WMo in P4/nmm by PBEsol => lowest zone-center optical phonon frequency (negative if imaginary) 137.4 cm-1, mean linear expansion coefficient α at 300 K 4.702 ppm/°C, linear thermal expansion coefficient perpendicular to the c axis at 300 K 4.895 ppm/°C, CTE ∥ c at 300 K 4.315 ppm/°C, overall Grueneisen parameter (T = 300 K) 1.685, isobaric heat capacity C$_p$ at T = 300 K 47.90 J/(mol K)
scheelite-type calcium molybdate (CaMoO4) in I4$_1$/a by PBEsol => lowest zone-center optical phonon frequency (negative if imaginary) 103.1 cm-1, mean linear expansion coefficient α at 300 K 12.48 ppm/°C, overall Grueneisen parameter (T = 300 K) 1.246, isobaric heat capacity C$_p$ at T = 300 K 115.08 J/(mol K), entropy at 298.15 K 123.12 J/(mol K) [experiment: linear thermal expansion coefficient = 15.9 10⁻⁶/K (scheelite, polycrystal, 298 to 1123 K, dilatometry), Grüneisen parameter = 0.884 (293 K, Hill average from single-crystal elastic constants), heat capacity = 114.3 J/(mol K) (single crystal, 298 K), standard entropy = 123 J/(mol K) (tetragonal)]
TaSiC2 in P-4m2 by PBEsol => lowest zone-center optical phonon frequency (negative if imaginary) 82.58 cm-1, mean linear expansion coefficient α at 300 K 1.981 ppm/°C, overall Grueneisen parameter (T = 300 K) 0.560, isobaric heat capacity C$_p$ at T = 300 K 67.52 J/(mol K), entropy at 298.15 K 68.00 J/(mol K)
delta-Al3Ni2 in P-3m1 by PET-OMAD-S (machine-learned potential) => lowest zone-center optical phonon frequency (negative if imaginary) 199.7 cm-1, mean linear expansion coefficient α at 300 K 11.05 ppm/°C, linear thermal expansion coefficient perpendicular to the c axis at 300 K 11.90 ppm/°C, CTE ∥ c at 300 K 9.368 ppm/°C, overall Grueneisen parameter (T = 300 K) 1.616, isobaric heat capacity C$_p$ at T = 300 K 111.55 J/(mol K)
A15 Nb$_3$Sb by PBEsol => lowest zone-center optical phonon frequency (negative if imaginary) 113.2 cm-1, mean linear expansion coefficient α at 300 K 6.924 ppm/°C, overall Grueneisen parameter (T = 300 K) 1.771, isobaric heat capacity C$_p$ at T = 300 K 96.56 J/(mol K), entropy at 298.15 K 126.60 J/(mol K) [experiment: Nb0.75Sb0.25 (alloy, Pm-3n): heat capacity = 24.45 J/(mol K) (300 K, heat-pulse calorimetry)]
tetragonal PbTiO3 in P4mm by PET-OMAD-S (machine-learned potential) => lowest zone-center optical phonon frequency (negative if imaginary) 90.20 cm-1, mean linear expansion coefficient α at 300 K 3.173 ppm/°C, overall Grueneisen parameter (T = 300 K) 0.145, isobaric heat capacity C$_p$ at T = 300 K 102.75 J/(mol K), entropy at 298.15 K 127.25 J/(mol K) [experiment: linear thermal expansion coefficient = -3.5 10⁻⁶/K (298 K), heat capacity = 104.4 J/(mol K) (298 K), standard entropy = 112 J/(mol K) (298 K)]
Ti3Pt in Pm-3n by PBEsol => lowest zone-center optical phonon frequency (negative if imaginary) 117.8 cm-1, mean linear expansion coefficient α at 300 K 9.144 ppm/°C, overall Grueneisen parameter (T = 300 K) 1.823, isobaric heat capacity C$_p$ at T = 300 K 97.84 J/(mol K), entropy at 298.15 K 127.20 J/(mol K)
scheelite-type lead(II) tungstate (PbWO4) by PBEsol => lowest zone-center optical phonon frequency (negative if imaginary) 52.01 cm-1, mean linear expansion coefficient α at 300 K 14.25 ppm/°C, overall Grueneisen parameter (T = 300 K) 1.427, isobaric heat capacity C$_p$ at T = 300 K 120.18 J/(mol K), entropy at 298.15 K 165.24 J/(mol K) [experiment: linear thermal expansion coefficient = 12.8 10⁻⁶/K (single crystal, in the basal plane, 298 to 1173 K), heat capacity = 119.9 J/(mol K) (298 K), standard entropy = 168 J/(mol K) (298 K)]